First-principles data

1. ZnInGaO4 (R3m), Au on Zn's site, in the growth that favours it most: r²SCAN with HSE06 band edges formation energy with Fermi level in mid gap 2.35 eV
2. CsKGeSe₂S (C2/m): r²SCAN+rVV10 shifted to the HSE06 gap calculated onset above band gap 0.46 eV, onset of direct absorption at 10 per μm 3.52 eV, direct absorption at 589 nm 0.00 per μm, efficiency of an ideal solar cell 0.5 μm thick by direct absorption 5.8 %
3. junction between InAsP (P fraction 0.625) and InAsP (P fraction 0.25) grown on InAs₀.₃₇₅P₀.₆₂₅(001): HSE06+SOC electron barrier from the first layer into the second -0.173 eV, hole barrier from the first layer into the second -0.207 eV, calculated first layer's gap 0.940 eV, calculated second layer's gap 0.559 eV
4. Sr3YSn12 (P4/mmm): r2SCAN meta-GGA elastic constant (C11) 75.2 GPa, elastic constant (C12) 35.5 GPa, elastic constant (C13) 35.0 GPa, elastic constant (C33) 77.5 GPa, elastic constant (C44) 32.4 GPa, elastic constant (C66) 29.5 GPa
5. Sc₄Cu₂GaAl (R-3m): r2SCAN meta-GGA elastic constant (C11) 162 GPa, elastic constant (C12) 61.5 GPa, elastic constant (C13) 48.3 GPa, elastic constant (C33) 162 GPa, elastic constant (C44) 38.0 GPa, elastic constant (C14) -13.5 GPa
6. KAu(SO₄)₂ (C2/c), positive charge carriers (holes): HSE06+SOC (remark: The holes are so heavy that they may hop rather than move in bands, which the calculation assumes) Seebeck coefficient at 600 K (doping 1e+18 per cm³) 769 μV/K, Seebeck coefficient at 600 K (doping 1e+19 per cm³) 571 μV/K, Seebeck coefficient at 600 K (doping 1e+20 per cm³) 372 μV/K, Seebeck coefficient at 600 K (doping 1e+21 per cm³) 168 μV/K
7. CrB-type NiB, -4.5% uniaxial strain along [010]: HISS volume 7.6 Å³/atom [lab value: unstrained NiB (Cmcm): volume 8.02 Å³/atom (diffraction)]
8. Sc₂Mg₂Rh (I4/mmm): r2SCAN meta-GGA mean Bader basin volume (Sc) 13.3 Å³, mean Bader basin volume (Mg) 23.8 Å³, mean Bader basin volume (Rh) 28.5 Å³